DFT results

r2SCAN+U predicts that LaCo₂F₇ (Cm) has a cell volume per atom of 12.3 Å³ per atom.
r2SCAN predicts that MnAu₆Zn (Cmcm) has a cell volume per atom of 16.8 Å³ per atom.
r2SCAN+rVV10 gives rhodium diselenide (Pnnm) a cell volume per atom of 19.1 Å³ per atom. As measured, RhSe2 (Pa-3) has a volume of 17.84 Å³/atom (diffraction).
r2SCAN gives HfFe4Ni15 (P4/mmm) a cell volume per atom of 11.2 Å³ per atom.
LDA predicts that Zr₂NbSi₂ (P4/mbm) has a cell volume per atom of 16.9 Å³ per atom.
r2SCAN gives Zn₇In₆ (R-3m) a cell volume per atom of 20.6 Å³ per atom.
r2SCAN+rVV10 predicts that Y₂PTe (P6₃/mmc) has a cell volume per atom of 25.7 Å³ per atom.
r2SCAN+U+rVV10 gives SrCaCuO₂Br₂ (I4mm) a cell volume per atom of 18.8 Å³ per atom.
r2SCAN+rVV10 gives germanium disulfide (Cc) a cell volume per atom of 25.2 Å³ per atom. In experiments on GeS2 (I-42d), the volume is 22.88 Å³/atom (diffraction).
r2SCAN predicts that CrPt5Sb (P4/mmm) has a cell volume per atom of 16.8 Å³ per atom.
r2SCAN+rVV10 predicts that LiPbSb (P4/nmm) has a cell volume per atom of 25.5 Å³ per atom.
r2SCAN+U+rVV10 predicts that C₅H₁₁MnNO₆ (Cc) has a cell volume per atom of 9.2 Å³ per atom. Measurements on C5H11MnNO6 (Cc) find a volume of 9.51 Å³/atom (185 K, diffraction).
PET-OMat-S (machine-learned potential) gives Sn₃Ge₂Si₇ (Cm) a cell volume per atom of 24.3 Å³ per atom.
r2SCAN+U gives RbPuSn₂Br₈ (P-1) a cell volume per atom of 38.6 Å³ per atom.
OFR2 predicts that SiSn (Pmma) has a cell volume per atom of 26.6 Å³ per atom.
r2SCAN gives Y₆Co₂Te (Immm) a cell volume per atom of 26.0 Å³ per atom.
r2SCAN predicts that SrRh2Al3 (P6/mmm) has a cell volume per atom of 18.3 Å³ per atom.
r2SCAN predicts that tungsten(VI) oxide (P2₁/c) has a cell volume per atom of 13.3 Å³ per atom. Measurements on WO3 (P4/nmm) find a volume of 13.83 Å³/atom (diffraction).
PBE predicts that α-dibismuth trimolybdenum dodecaoxide (remark: it relaxed far from the starting structure) has a cell volume per atom of 15.2 Å³ per atom. In the lab, it shows a volume of 14.13 Å³/atom (296 K, diffraction).
r2SCAN predicts that CaMg₂Rh₂ (P4/mbm) has a cell volume per atom of 17.7 Å³ per atom.
r2SCAN predicts that Ti₅NbCu₆ (Immm) has a cell volume per atom of 14.3 Å³ per atom.
PET-MAD-S 1.6 (machine-learned potential) gives CaScPt₂Al (I-4m2) a cell volume per atom of 20.5 Å³ per atom.
rVV10 predicts that VMoSSe₃ (P3m1) has a cell volume per atom of 20.4 Å³ per atom.
MACE-MPA-0 (machine-learned potential) predicts that fluorite-type PtAl2 (Fm-3m) (+1% uniaxial strain along [111]) has a cell volume per atom of 17.5 Å³ per atom. When unstrained PtAl2 (Fm-3m) is measured, the volume is 17.20 Å³/atom (diffraction).
r2SCAN predicts that CrCoIr₂ (Cmcm) has a cell volume per atom of 13.1 Å³ per atom.
r2SCAN+U predicts that V₅O₉ (P1) has a cell volume per atom of 10.1 Å³ per atom. Experimentally, V5O9 (P-1) has a volume of 10.00 Å³/atom (diffraction).
r2SCAN+rVV10 gives Sb(CH₃)(N₃)₂ (P-1) a cell volume per atom of 12.5 Å³ per atom. In the lab, it shows a volume of 13.17 Å³/atom (173 K, diffraction).
PBEsol predicts that Rh₃AsP (I2₁2₁2₁) ((100) in-plane biaxial strain of +1.6%) has a cell volume per atom of 14.6 Å³ per atom.
r2SCAN+SOC gives CuZnGa₂ (Cmcm) a cell volume per atom of 15.3 Å³ per atom.
r2SCAN gives La2Ir4InAs3 (P-4m2) a cell volume per atom of 19.3 Å³ per atom.
r2SCAN predicts that Mn₂ZnAl (Fm-3m) has a cell volume per atom of 14.1 Å³ per atom.
LDA gives ruthenium monoboride (Immm) a cell volume per atom of 10.0 Å³ per atom.